Computed values

Formula & Symmetry & Case & measured & Theory & Remark & Result \\
\hline
rhombohedral Rh4Zn3Si & R-3m, no. 166 & - & - & DFT-r2SCAN & - & nearest neighbours (Rh–Si) 2.45 Å; nearest neighbours (Rh–Zn) 2.51 Å \\
zinc-blende InP & F-43m & In vacancy & - & DFT-HSE06 & v_In can rearrange into a lower defect & transition level above valence band (-1/-2) 0.64 eV; transition level below conduction band (-1/-2) 0.71 eV; transition level above valence band (-2/-3) 0.96 eV; transition level below conduction band (-2/-3) 0.39 eV \\
triclinic Mg6Ni & P-1, no. 2 & - & - & DFT-r2SCAN & - & elastic constant (C45) -6.9 GPa; elastic constant (C46) 7.3 GPa; elastic constant (C56) -1.7 GPa \\
rhombohedral CaSn2N2 & R-3m, no. 166 & - & - & r²SCAN+rVV10 & - & isochoric specific heat at 298 K 0.348 J/(g K) \\
monoclinic Na2LiAg3Cl6 & C2/m, no. 12 & - & - & DFT-r2SCAN & - & hole mass (at 11° from the normal to the ab plane) 1.7 m_e; hole mass (at 11° from a) 3.5 m_e; hole mass (along b) 4.1 m_e \\
orthorhombic Sc6PdPt5 & Cmmm, no. 65 & - & - & DFT-r2SCAN & - & states at the Fermi level per eV per atom of its element (Sc 3d) 0.53; states at the Fermi level per eV per atom of its element (Pd 4d) 0.24; states at the Fermi level per eV per atom of its element (Pt 5d) 0.23 \\
Ni2Rh3Pt3 & Pmmm & - & - & DFT-r2SCAN & - & mean Bader basin volume (Ni) 10.0 Å³; mean Bader basin volume (Rh) 13.8 Å³; mean Bader basin volume (Pt) 16.0 Å³ \\
tetragonal La6PdAg & I4/mmm, no. 139 & - & - & DFT-r2SCAN & - & unscreened plasma energy of free electrons 2.98 eV; least unscreened plasma energy over polarisations 2.89 eV; lowest plasmon 9.71 eV; plasmonic quality −ε1/ε2 at 633 nm 0.35; sunlight absorbed by an opaque piece 37 %; daylight through a 10 nm film 23 % \\
orthorhombic In3AsSe2S (110) & Pmn21, no. 31 & terminated by S over InSe, from the bulk band edges & - & r²SCAN+rVV10 & - & surface ionization energy 5.7 eV \\
LiScPu2O8 & Cmmm & - & - & r²SCAN+U & - & energy above hull 124 meV/atom; density 7.32 g/cm³ \\
orthorhombic PdPtP & Pnma, no. 62 & - & - & DFT-r2SCAN & - & formation energy -0.4 eV/atom \\
LaAuSi2 & Cmcm & - & - & DFT-r2SCAN & - & elastic constant (C11) 162 GPa; elastic constant (C12) 81.8 GPa; elastic constant (C13) 52.8 GPa; elastic constant (C22) 186 GPa; elastic constant (C23) 76.9 GPa; elastic constant (C33) 155 GPa \\
triclinic CuIn2GeO6 & P1, no. 1 & - & - & r²SCAN+U & - & electrons per atom (filled shells, Cu 3d) 9.2; band centre from the valence band top (filled shells, Cu 3d) -3.22 eV; electrons per atom (filled shells, In 5s) 0.6; band centre from the valence band top (filled shells, In 5s) -5.01 eV; electrons per atom (filled shells, In 5p) 0.7; band centre from the valence band top (filled shells, In 5p) -3.41 eV \\
tetragonal MoPd3 & I4/mmm, no. 139 & - & - & PET-OMat-S (machine-learned potential) & - & shear modulus (Hill average) 84.89 GPa; Young's modulus (Hill average) 224.1 GPa; elastic constant C11 272.4 GPa; elastic constant C12 181.3 GPa; elastic constant C13 165.0 GPa; elastic constant C33 299.5 GPa \\
ZrSi on an InP(001) substrate & - & - & - & DFT-r2SCAN & - & interface energy 0.26 J/m² \\
CuAsTe & Pnma & compare: mixture & - & RPBE & - & volume in RPBE 26.46 Å³ per atom; formation energy in RPBE -0.026 eV per atom \\
monoclinic indium(III) telluride & Cm, no. 8 & - & - & r²SCAN+rVV10 & - & exfoliation energy 17.1 meV/Å²; exfoliation energy 55 meV/atom; layer step in vacuum level 0.23 eV \\
monoclinic Sr2YMn2FeO9 & P21/c, no. 14 & - & - & r²SCAN+U & - & density 5.70 g/cm³; energy above competing phases 15 meV/atom \\
triclinic ordered Hf0.875Zr0.125O2 & P-1, no. 2 & - & - & r²SCAN+rVV10 & - & bulk modulus 190 GPa \\
orthorhombic V2CrSi & Ama2, no. 40 & - & - & DFT-r2SCAN & - & resistivity times mean free path along worst axis 31.9 ×10⁻¹⁶ Ω m² \\
La3YCo8P8 & P4/mmm & - & - & DFT-r2SCAN & - & volume 15 Å³/atom \\
matlockite-type BaFI & P4/nmm, no. 129 & - & - & PBE0 & - & theoretical band gap 5.6 eV \\
trigonal GST-147 & - & - & Debye temperature = 187.5 K (trigonal layered 147 phase, single crystal, calorimetric, heat capacity) & r²SCAN+rVV10 & - & highest phonon frequency 174 cm-1; mean phonon frequency 90 cm-1; Debye temperature of the mean phonon frequency 173 K; widest phonon gap 0 cm-1; zero point energy 16.8 meV/atom; isochoric specific heat at 298 K 0.202 J/(g K) \\
ZnSiAs2(101) covered by orthorhombic BaTiO3(010), lattice match 2 & - & - & - & r²SCAN+rVV10 with HSE06 band edges & - & valence offset (film less substrate) -2.82 eV; conduction offset (film less substrate) -0.995 eV \\
monoclinic strontium selenite (001) & P21/m, no. 11 & 6.2 Å thick layer & - & DFT-HSE06 & - & surface electron affinity 0.9 eV \\
monoclinic Sr2Pt6GeAs & C2/m, no. 12 & - & - & DFT-r2SCAN & - & plasma frequency 3.46 eV; rms Fermi velocity 5.48 ×10⁵ m/s; resistivity times mean free path 24.0 ×10⁻¹⁶ Ω m²; lowest plasma frequency 2.82 eV; highest plasma frequency 3.78 eV; resistivity times mean free path along best axis 20.6 ×10⁻¹⁶ Ω m² \\
cubic RhCdBi & F-43m, no. 216 & - & - & r²SCAN+rVV10 & - & density 10.62 g/cm³; cohesive energy 3.36 eV/atom; states at Fermi level 0.53 per eV per atom \\
In4SnS4 & Pa-3 & - & - & DFT-r2SCAN & - & density-of-states mass of the electrons 0.19 mₑ; density-of-states mass of the holes 3.14 mₑ; electrons' least distance to the next band, among the states near their edge 0.79 eV; electron mass in the lightest direction 0.19 mₑ; electron mass in the heaviest direction 0.19 mₑ; distance from the electrons' edge to the other spin's 0.00 eV \\
monoclinic BaCaGaF7 & P2/c, no. 13 & electrons in the conduction band & - & r²SCAN + SOC & - & Seebeck coefficient at 900 K (doping 1e+18 per cm³) -565 μV/K; Seebeck coefficient at 900 K (doping 1e+19 per cm³) -367 μV/K; Seebeck coefficient at 900 K (doping 1e+20 per cm³) -177 μV/K \\
anatase titanium dioxide & I41/amd, no. 141 & (001)-plane biaxial strain: +1% & unstrained TiO2 (anatase, I41/amd): band gap = 3.25 eV & WC & - & theoretical band gap 2.0 eV \\
cubic Sr6HfO8 & Fm-3m, no. 225 & - & - & r²SCAN+rVV10 & - & theoretical band gap 4.1 eV \\
monoclinic BaPt(PO4)2 & C2/m, no. 12 & electrons in the conduction band & - & r²SCAN + SOC & - & Seebeck coefficient at 900 K (doping 1e+18 per cm³) -783 μV/K; Seebeck coefficient at 900 K (doping 1e+19 per cm³) -585 μV/K; Seebeck coefficient at 900 K (doping 1e+20 per cm³) -386 μV/K; Seebeck coefficient at 900 K (doping 1e+21 per cm³) -185 μV/K \\